r2SCAN meta-GGA run on orthorhombic lanthanum nickel oxide (La2NiO4) in Cmce finished: highest spin magnetic moment among all atomic sites = 1.668 Bohr magnetons [experimental value: ordered moment = 1.7 μB (for Ni, roughly, by neutron diffraction)]